When Co2GeO4 (space group R-3m, no. 166) is calculated with r2SCAN+U and PBEsol+U, the static relative permittivity is 10.4. In experiments on Co2GeO4 (Fd-3m), the static permittivity is 10.08 (polycrystal, kHz capacitance).